First-principles data

With r2SCAN meta-GGA, we obtain for tetragonal AgMg$_{14}$Sc (space group P4/mmm) a V/N of 21.9 Å³/atom.
Calculations on the As(3d5/2) photoemission peak of monoclinic MgSiAsP (space group Cc) with HSE06 hybrid DFT yield a BE relative to the VBM of 39.52 eV.
With r2SCAN meta-GGA, we obtain for tetragonal Hf$_{2}$CoN$_{2}$ (space group I4/mmm) a DOS at E$_{F}$ with SOC of 0.18 per eV per atom and a cohesive energy with SOC of 6.80 eV per atom.
Calculations on the (0 0 1) face of monoclinic MoSrO$_{4}$ (space group P2$_{1}$/c) (3.5 Å thick film) with HSE06 hybrid DFT yield a mean nearest-neighbour distance of 1.867 Å, a height difference between the highest and lowest nuclei in the film of 3.149 Å and a smallest interatomic separation of 1.731 Å.
With revPBE+D3, we obtain for Ca3Fe2Si3O12 (space group Ia-3d) an a-axis lattice constant of 12.110 Å. When it is measured, a = 12.056 Å (cubic garnet, powder x-ray diffraction).
With r2SCAN + spin-orbit coupling, we obtain for hole-type charge carriers in tetragonal Sn$_{2}$Ba$_{3}$ (space group P4$_{3}$2$_{1}$2) (remark: The undoped crystal's own electrons and holes change the coefficient by 10 μV/K or more up to 10¹⁹ per cm³ at 600 K and up to 10²⁰ at 900 K, and the second set's often at heavier doping and lower temperature too. Those values, of which some even have their sign reversed, hang on the gap, and on giving electrons and holes the same relaxation time. r2SCAN usually makes a gap too narrow. HSE06 gives these bands a gap of 0.71 eV) a thermoelectric power (TEP) at 600 K with doping of 1e+19 per cubic centimetre of 470 μV K⁻¹, a thermoelectric power (TEP) at 600 K with doping of 1e+20 per cubic centimetre of 326 μV K⁻¹ and a thermoelectric power (TEP) at 600 K with doping of 1e+21 per cubic centimetre of 130 μV K⁻¹.
With r2SCAN meta-GGA, we obtain for ZrNi4Pt (space group F-43m) a logarithmic volume derivative of the magnetic moment of 1.99 and a modulus of hydrostatic compression of 216 GPa.
With r2SCAN with HSE06 band edges, we obtain for the O vacancy in monoclinic CaTe$_{2}$O$_{5}$ (space group P2$_{1}$/c) (atomic position 4e: 0.48, 0.61, 0.09) (remark: further charges may be stable) a (+2/0) defect level above the top of the valence band of 2.30 eV and a (+2/0) defect level below the bottom of the conduction band of 2.41 eV.
With r2SCAN meta-GGA, we obtain for Cr3NiB3 (space group Cmcm) a plasma frequency of 1.84 eV, an rms band velocity at the Fermi level of 1.58 ×10⁵ m/s, a ρλ of 26.0 ×10⁻¹⁶ Ω m², an ω$_{p}$,min of 1.40 eV, a highest plasma frequency ω$_{p}$ in any direction of 2.08 eV and a product of resistivity and electron mean free path along the most favourable axis of 21.9 ×10⁻¹⁶ Ω m².
Calculations on triclinic VAlO$_{3}$ (space group P$\bar{1}$) with r2SCAN+U yield an E above hull of 24 meV atom⁻¹ and a D$_{calc}$ of 4.48 g/cm3.
With r2SCAN+rVV10, we obtain for trigonal ZrH$_{2}$P$_{2}$O$_{6}$ (space group P$\bar{3}$) a V/N of 12.3 Å³/atom. In experiments on ZrH2P2O6 (P-3m1), the volume is 12.89 Å³/atom (diffraction).
Calculations on monoclinic Ni$_{2}$Co (space group C2/m) with PET-OMat-S (machine-learned potential) yield a V/N of 10.8 Å³/atom.